DFT results

Crystal, Space group, Theory, Result, experiment
RbIn2Ga2P2, "Immm, #71", r2SCAN meta-GGA, pressure coefficient of the highest zone-center phonon frequency 13.38 cm⁻¹ per GPa; Grüneisen parameter γ of the highest Γ-point mode 1.61; pressure derivative of the highest Raman-active phonon frequency 13.38 cm⁻¹ per GPa; smallest zone-centre mode Grüneisen parameter γi (ω > 50 cm⁻¹) 0.43; bulk modulus K under hydrostatic loading 43 GPa, -
half-Heusler MgNiSb, F-43m, r2SCAN meta-GGA, pressure coefficient of the highest zone-center phonon frequency 5.02 cm⁻¹ per GPa; Grüneisen parameter γ of the highest Γ-point mode 1.82; pressure derivative of the highest Raman-active phonon frequency 5.02 cm⁻¹ per GPa; smallest zone-centre mode Grüneisen parameter γi (ω > 50 cm⁻¹) 1.82; bulk modulus K under hydrostatic loading 93 GPa; maximum phonon frequency ω_max at the Gamma point (no NAC) 255 cm^-1, -
layered LiRhO2, R-3m, r2SCAN meta-GGA, pressure coefficient of the highest zone-center phonon frequency 3.62 cm⁻¹ per GPa; Grüneisen parameter γ of the highest Γ-point mode 0.89; pressure derivative of the highest Raman-active phonon frequency 3.62 cm⁻¹ per GPa; smallest zone-centre mode Grüneisen parameter γi (ω > 50 cm⁻¹) 0.38; bulk modulus K under hydrostatic loading 129 GPa; maximum phonon frequency ω_max at the Gamma point (no NAC) 523 cm^-1, -
Ta2NiH, I4/mcm, r2SCAN meta-GGA, pressure coefficient of the highest zone-center phonon frequency 6.08 cm⁻¹ per GPa; Grüneisen parameter γ of the highest Γ-point mode 1.10; pressure derivative of the highest Raman-active phonon frequency 5.92 cm⁻¹ per GPa; smallest zone-centre mode Grüneisen parameter γi (ω > 50 cm⁻¹) 1.07; bulk modulus K under hydrostatic loading 236 GPa; maximum phonon frequency ω_max at the Gamma point (no NAC) 1308 cm^-1, -
cubic potassium metatantalate, -, r2SCAN meta-GGA, pressure coefficient of the highest zone-center phonon frequency 5.97 cm⁻¹ per GPa; Grüneisen parameter γ of the highest Γ-point mode 2.36; smallest zone-centre mode Grüneisen parameter γi (ω > 50 cm⁻¹) -0.88; bulk modulus K under hydrostatic loading 209 GPa; maximum phonon frequency ω_max at the Gamma point (no NAC) 530 cm^-1, "highest zone-centre phonon 543 cm⁻¹ (powder, 300 K, infrared reflectivity)"